Calculated properties

formula  space group  case  measured  method  remark  result
MnGa4  Im-3m  at 2 GPa  MnGa4 (Im-3m): Sommerfeld coefficient = 9.15 mJ/(mol K²) (at low temperatures, by relaxation calorimetry, on several crystals glued together)  PBEsol+DMFT  -  γel 18.320 mJ/(mol K²)
spinel Lu₂MgSe₄  -  -  -  r2SCAN+rVV10  -  vibrational entropy S_vib at T = 50 K 36.4 J/(mol K); vibrational entropy S_vib at T = 100 K 101.5 J/(mol K); vibrational entropy S_vib at T = 200 K 199.5 J/(mol K); vibrational entropy S_vib at T = 298 K 264.6 J/(mol K); vibrational entropy S_vib at T = 600 K 383.6 J/(mol K); vibrational entropy S_vib at T = 1000 K 471.8 J/(mol K)
monoclinic Sc₃Pt₇Si₄  C2/m, no. 12  -  -  r²SCAN  -  distance to the convex hull 27 meV per atom; E_coh per atom 6.16 eV/atom; Fermi-level density of states 0.41 per eV per atom; γ_band 13.3 mJ/(mol K²); crystallographic density Dx 12.04 g cm⁻³; spin-orbit-corrected formation energy per atom -1.103 eV/atom
tetragonal MgPt₂Ga  P4/mmm, no. 123  -  -  r²SCAN  -  distance to the convex hull 5 meV per atom; E_coh per atom 4.79 eV/atom; Fermi-level density of states 0.20 per eV per atom; γ_band 1.88 mJ/(mol K²); crystallographic density Dx 13.46 g cm⁻³; spin-orbit-corrected formation energy per atom -0.780 eV/atom
monoclinic Pd₈GeSb₂  C2/m, no. 12  -  -  r²SCAN  -  distance to the convex hull 31 meV per atom; E_coh per atom 4.22 eV/atom; Fermi-level density of states 0.36 per eV per atom; γ_band 9.3 mJ/(mol K²); crystallographic density Dx 10.76 g cm⁻³; spin-orbit-corrected formation energy per atom -0.417 eV/atom
orthorhombic La₃BO₃N₂  Pnma, no. 62  -  -  r²SCAN  -  constant-volume heat capacity at 50 K 35.1 J/(mol K); constant-volume heat capacity at 100 K 87.3 J/(mol K); constant-volume heat capacity at 200 K 144.0 J/(mol K); constant-volume heat capacity at 298 K 171.9 J/(mol K); constant-volume heat capacity at 600 K 205.2 J/(mol K); constant-volume heat capacity at 1000 K 216.9 J/(mol K)
tetragonal Ta₄MnP  P4/mcc, no. 124  -  -  PBEsol+DMFT  -  γel 16.098 mJ/(mol K²)
alpha-Ti  P63/mmc  -  Sommerfeld coefficient = 3.38 mJ/(mol K²)  PBEsol+DMFT  -  γel 2.587 mJ/(mol K²)
NiAl2B2  P4/mbm  -  -  PBEsol+DMFT  -  γel 3.765 mJ/(mol K²)
rhombohedral BaAl₂Sb₂O₇  R32, no. 155  -  -  r²SCAN  -  constant-volume heat capacity at 50 K 58 J/(mol K); constant-volume heat capacity at 100 K 110 J/(mol K); constant-volume heat capacity at 200 K 179 J/(mol K); constant-volume heat capacity at 298 K 221 J/(mol K); constant-volume heat capacity at 600 K 272 J/(mol K); constant-volume heat capacity at 1000 K 289 J/(mol K)
hexagonal Ti₆CoSe₂  P6̄2m, no. 189  -  -  PBEsol+DMFT  -  γel 18.288 mJ/(mol K²)
rhombohedral AlGeS  R3̄m, no. 166  -  -  r2SCAN+rVV10  -  vibrational entropy S_vib at T = 50 K 7.8 J/(mol K); vibrational entropy S_vib at T = 100 K 23.4 J/(mol K); vibrational entropy S_vib at T = 200 K 54.9 J/(mol K); vibrational entropy S_vib at T = 298 K 79.5 J/(mol K); vibrational entropy S_vib at T = 600 K 128.1 J/(mol K); vibrational entropy S_vib at T = 1000 K 165.6 J/(mol K)
IrGeP  Pmn21  -  -  r²SCAN  -  vibrational entropy S_vib at T = 50 K 4.5 J/(mol K); vibrational entropy S_vib at T = 100 K 20.4 J/(mol K); vibrational entropy S_vib at T = 200 K 53.1 J/(mol K); vibrational entropy S_vib at T = 298 K 77.7 J/(mol K); vibrational entropy S_vib at T = 600 K 126.6 J/(mol K); vibrational entropy S_vib at T = 1000 K 164.1 J/(mol K)
hexagonal NbCoGa  P6₃/mmc, no. 194  -  -  r²SCAN  -  distance to the convex hull 124 meV per atom; E_coh per atom 4.92 eV/atom; Fermi-level density of states 0.58 per eV per atom; γ_band 4.11 mJ/(mol K²); crystallographic density Dx 8.63 g cm⁻³
cubic Ru  Fm3̄m, no. 225  -  Ru (P63/mmc): linear thermal expansion coefficient = 6.7 10⁻⁶/K (polycrystal, 273 to 373 K), heat capacity = 24.2 J/(mol K) (298 K), standard entropy = 28.535 J/(mol K) (298.15 K)  PET-OMAD-S (machine-learned potential)  -  mean linear thermal expansivity at room temperature 7.348 ppm/°C; Grüneisen constant γ at room temperature 2.471; Cp at room temperature 23.87 J/(mol K); S_298.15 30.24 J/(mol K)
GdRh3  P63/mmc  -  -  r²SCAN  -  distance to the convex hull 0.0 meV per atom; E_coh per atom 5.65 eV/atom; Fermi-level density of states 0.83 per eV per atom; γ_band 7.84 mJ/(mol K²); crystallographic density Dx 11.21 g cm⁻³
orthorhombic Y₂Au₄Ga₅  Fmmm, no. 69  -  -  r²SCAN  -  distance to the convex hull 95 meV per atom; E_coh per atom 3.81 eV/atom; Fermi-level density of states 0.30 per eV per atom; γ_band 7.9 mJ/(mol K²); crystallographic density Dx 10.11 g cm⁻³; spin-orbit-corrected formation energy per atom -0.543 eV/atom
hexagonal ErPtSn  P6̄2m, no. 189  -  -  r²SCAN  4f levels left out  distance to the convex hull 0.0 meV per atom; Fermi-level density of states 0.29 per eV per atom; γ_band 2.01 mJ/(mol K²); crystallographic density Dx 12.59 g cm⁻³; spin-orbit-corrected formation energy per atom -1.176 eV/atom
Au₃In with 9 of 18 Au atoms replaced by Cu  -  -  -  r²SCAN  -  ΔV/V on formation from the elements -6.73 %; ΔHf -0.0949 eV/atom; ΔE vs. competing phases 0.053 eV/atom
tetragonal PrCoSi  P4/nmm, no. 129  -  -  r2SCAN+rVV10  -  vibrational entropy S_vib at T = 50 K 7.5 J/(mol K); vibrational entropy S_vib at T = 100 K 26.4 J/(mol K); vibrational entropy S_vib at T = 200 K 61.8 J/(mol K); vibrational entropy S_vib at T = 298 K 87.6 J/(mol K); vibrational entropy S_vib at T = 600 K 137.1 J/(mol K); vibrational entropy S_vib at T = 1000 K 174.6 J/(mol K)
rhombohedral MoMn  R3̄m, no. 166  -  -  r²SCAN  -  distance to the convex hull 114 meV per atom; E_coh per atom 4.32 eV/atom; Fermi-level density of states 0.78 per eV per atom; γ_band 3.66 mJ/(mol K²); crystallographic density Dx 8.92 g cm⁻³
orthorhombic Ho₃Tl₅  Cmcm, no. 63  -  -  r²SCAN  4f levels left out  distance to the convex hull 0.0 meV per atom; Fermi-level density of states 0.48 per eV per atom; γ_band 9.04 mJ/(mol K²); crystallographic density Dx 12.05 g cm⁻³; spin-orbit-corrected formation energy per atom -0.428 eV/atom
monoclinic LaCd₁₁Zn  C2/m, no. 12  element: La  -  a learned potential, harmonic, on a structure that the potential relaxed and DFT didn't  -  upper-to-lower edge frequency ratio of the lowest phonon band gap (machine-learning potential, 1 if no gap) 1; zero-point vibrational energy (ZPVE) from a machine-learning interatomic potential 17.4 meV per atom; vibrational entropy at 298 K from a machine-learning potential 618 J/(mol K); MLIP-predicted mean lanthanum phonon frequency 96 cm⁻¹; 1D u_rms (La, 298 K, ML potential) 0.089 angstrom
LaRhIrGe2  P4/nmm  -  -  r²SCAN  -  distance to the convex hull 0.0 meV per atom; E_coh per atom 5.77 eV/atom; Fermi-level density of states 0.57 per eV per atom; γ_band 6.70 mJ/(mol K²); crystallographic density Dx 10.29 g cm⁻³; spin-orbit-corrected formation energy per atom -0.918 eV/atom